Simulation summary

- MnS in #36: PBEsol theoretical band gap 1.14 eV
- HfTiMnCo in F-43m: r2SCAN states at the Fermi level 0.33 per eV per atom
- orthorhombic Gd2Mo3O12: r2SCAN volume 17.1 Å³ per atom [lab value: volume = 17.03 Å³/atom (diffraction)]
- CaLa2O6Rh in #14: r2SCAN electrons per atom (filled shells, O 2p) 4.9, band centre from the valence band top (filled shells, O 2p) -3.05 eV
- Ag2HgGeTe2S2 in C2, interstitial Zn: r²SCAN+rVV10, against HSE06's band edges defect's donor level, below the conduction-band bottom 0.07 eV, defect's deepest level, from the nearer band edge 0.07 eV
- Na2Cr2TiS6 in C2/m, at 300 K: r2SCAN lattice thermal conductivity 3.2 W/(m K), isotopically pure lattice thermal conductivity 3.3 W/(m K), lattice thermal conductivity in 100 nm grains 2.5 W/(m K), lattice thermal diffusivity 1.7 mm²/s, isochoric heat capacity 1.93 MJ/(m³ K), heat capacity weighted anharmonic linewidth percent of frequency 2.3
- AgAuK2Te4Zr in #21: PBEsol formation energy -0.73 eV per atom
- Ir2TaV in #123: r2SCAN largest spin moment within a sphere 0.83 μB
- Sb8Se3S9 in P-1, interstitial H, in the growth that favours it most: r²SCAN+rVV10 with HSE06 band edges formation energy with Fermi level in mid gap 0.84 eV
- HfOZr in #156, +3.6% shear strain between [0001] and [1-100]: MACE-MPA-0 (machine-learned potential) energy relative to the unstrained cell 4.762 meV/atom, shear stress 2.631 GPa
- Fr2S2 in #71: r²SCAN+rVV10 mean on site force constant (Fr) 31 N/m, mean on site force constant (S) 97 N/m
- InN6W2Y in #14: r2SCAN volume 14.4 Å³ per atom
- Ir2MoZr3 in #65: PBEsol volume 17.5 Å³ per atom
- YMn6Sn4Ge2 in P6/mmm: r2SCAN electrons per atom (filled shells, Sn 5p) 2.9, band centre from the Fermi level (filled shells, Sn 5p) -3.42 eV, electrons per atom (filled shells, Ge 4s) 1.5, band centre from the Fermi level (filled shells, Ge 4s) -9.20 eV, electrons per atom (filled shells, Ge 4p) 3.2, band centre from the Fermi level (filled shells, Ge 4p) -3.40 eV
- AsU in #225: r2SCAN net magnetic moment 1.24 μB per atom
- H9NaRbRe in #62: r2SCAN quadrupole coupling size (Na) 0.358 MHz, highest NQR line (Na) 0.196 MHz, field gradient Vzz (Re) -3.43 ×10²¹ V/m², field gradient's asymmetry (Re) 0.31, quadrupole coupling size (Re) 161 MHz, highest NQR line (Re) 47.4 MHz
- GeNi7Sb2 in #139: r2SCAN electrons per atom (filled shells, Ni 3d) 8.9, band centre from the Fermi level (filled shells, Ni 3d) -1.99 eV, electrons per atom (filled shells, Ge 4s) 1.5, band centre from the Fermi level (filled shells, Ge 4s) -10.15 eV, electrons per atom (filled shells, Ge 4p) 3.2, band centre from the Fermi level (filled shells, Ge 4p) -4.99 eV
- Al2InS8Sr2V in #111: PET-OMat-S (machine-learned potential) formation energy -1.26 eV per atom
- CmPt2 in #227: PBEsol+SOC density of states within about 0.2 eV of the Fermi level 0.479 states/eV per atom, largest spin moment on one atom 6.399 μB, largest orbital moment on one atom, in size 0.132 μB
- In12Ir6Sr in #166: r2SCAN interband ε2 (0.5 eV) 78, interband ε2 (0.75 eV) 43, interband ε2 (1 eV) 26, interband ε2 (1.25 eV) 20, interband ε2 (1.5 eV) 19, interband ε2 (2 eV) 18
- WMoO6 in Amm2: r2SCAN volume 14.1 Å³ per atom
- Cu2MgSrZn in #44: r2SCAN colour CIELAB (L*) 89, colour CIELAB (a*) -3, colour CIELAB (b*) 13, colour CIELAB (C*) 13
- m-HfO2, Li_i-Ca_Hf: PBE0 (remark: at or just beyond a band edge in HSE06) transition level above valence band (-1/-2) 6.15 eV, transition level below conduction band (-1/-2) 0.30 eV
- ZrZnIn in Amm2: r2SCAN states at the Fermi level per eV per atom of its element (Zr 4d) 0.89, states at the Fermi level per eV per atom of its element (Zn 3d) 0.012, states at the Fermi level per eV per atom of its element (In 5s) 0.011, states at the Fermi level per eV per atom of its element (In 5p) 0.23
- C14H16N2S4 in #15: r²SCAN+rVV10 elastic constant (C11) 22.9 GPa, elastic constant (C12) 8.5 GPa, elastic constant (C13) 9.2 GPa, elastic constant (C22) 17.5 GPa, elastic constant (C23) 7.9 GPa, elastic constant (C33) 19.1 GPa
- Mo2SeTe3 in #156: r2SCAN powder d 19.8 pm/V, largest d with pump and harmonic polarised alike 40.8 pm/V, Miller ratio 0.007 pm/V
- BaCeCl8Cu2 in #147: r²SCAN+rVV10 shifted to the HSE06 gap refractive index at long wavelengths 2.33, electronic permittivity 5.44, refractive index at 589 nm 2.22, birefringence at long wavelengths 0.104, birefringence at 589 nm 1.196, onset of direct absorption at 1 per μm 1.59 eV
- CaF6Sn in #225, V_F center: HSE06 transition level above valence band (+1/0) 5.27 eV, transition level below conduction band (+1/0) 2.82 eV, transition level above valence band (0/-1) 6.27 eV, transition level below conduction band (0/-1) 1.83 eV
- Co2CrFe3O24P6 in #146: r²SCAN+U nearest neighbours (P–O) 1.50 Å, nearest neighbours (Cr–O) 1.84 Å, nearest neighbours (Fe–O) 1.91 Å, nearest neighbours (Co–O) 2.11 Å
- As5La8P in #82, Zr_La center (9-fold site), 1 in 16: rSCAN density of states within about 0.4 eV of the Fermi level 0.799 states/eV per atom
- BaCaCdP2 in #36: PET-OMat-S (machine-learned potential) formation energy -0.94 eV per atom
- CrW8(100) surface in #139, 9.4 Å film: HISS work function 4.24 eV